At the r²SCAN level, tetragonal GaAgS2 shows a highest linear electro-optical (Pockels) coefficient of 3.40 pm/V, a max. electro-optic FOM (n³r) of 53.2 pm/V and a max. EO figure of merit n³r/εr (εr parallel to the field) of 5.89 pm/V. According to GW (G₀W₀@HSE06), CdBaAsF [P4/nmm, tetragonal] has a calculated energy gap of 1.95 eV. At the r²SCAN level, Ir2RhRuLa6 [R3, rhombohedral] shows a calculated energy gap of 0.00 eV. According to r²SCAN, Ga3Ti [Pm-3m, cubic] has a bare Drude plasma energy of 6.78 eV, an energy of the lowest plasmon mode of 15.23 eV, an αs (opaque sample) of 37 %, a visible light transmittance of a 10 nm film of 20 % and a mean imaginary part of the interband dielectric function from 800 to 2500 nm of 27. At the BEEF-vdW level, GaAu2BaSi [Cmme, orthorhombic] shows a DOS near EF (about ±0.4 eV) of 0.511 states/eV per atom. According to r2SCAN+rVV10, an orthorhombic BaCO3(100)/TiO2(101) [P42/mnm] stack has an ideal work of separation (W_sep) of 1.02 J m⁻², a closest atomic contact across the interface of 2.04 Å and an interface dipole Δ of -1.75 eV. At the r²SCAN level, Ga2Au10Sr [Fmmm, orthorhombic] shows an enthalpy of formation of -0.26 eV atom⁻¹. At the GGA-PBEsol level, Ba2UZnO6 [Fm-3m] (+4.5% biaxial strain in the (001) plane) (remark: without LO-TO splitting) shows a highest-frequency Γ mode without LO–TO splitting of 731 cm^-1. In the lab, unstrained Ba2UZnO6 (Fm-3m) shows a highest zone-centre phonon of 762 cm⁻¹ (powder, Raman). According to r2SCAN+rVV10, Zr2Bi5O12 [C2/m, monoclinic] has a V/N of 15.1 Å³ per atom. At the r²SCAN level, LiYbAs [Pnma] shows a reflectivity at 450 nm of 34 %, a reflectivity at 550 nm of 27 %, a reflectivity at 633 nm of 26 % and a reflectivity at 650 nm of 26 %. According to r²SCAN, Sn2AgCa [Cmcm, orthorhombic] has an enthalpy of formation of -0.36 eV atom⁻¹. According to HSE, Al4GaP2As3 [I-4m2, tetragonal] ([110] axis strained uniaxially by -0.75%) has a calculated Eg (direct) of 2.252 eV. According to HSE, Hf2N2S(0 1 1) surface [Immm, orthorhombic] (N termination above Hf, from the bulk band edges) has a surface ionization potential (IP) of 5.93 eV. At the r²SCAN level, Ta5HfC4 [C2/m, monoclinic] shows a ρλ figure of merit along the worst transport axis of 39.4 ×10⁻¹⁶ Ω m². At the r²SCAN level, Al3O3N [R-3m, rhombohedral] shows a density-of-states mass of conduction electrons of 0.39 m0, a conduction band effective density of states Nc at 300 K of 6e+18 per cm³, an energy distance from the lowest conduction band to the next of 1.42 eV, a valence-band hole effective mass of 1.8 m0, a density-of-states mass md* for holes of 4.3 m0 and an effective density of states at the valence band edge at 300 K of 2.2e+20 per cm³. At the r2SCAN+U level, brownmillerite-type GaFeCa2O5 shows a net magnetization of 0.00 μB per atom.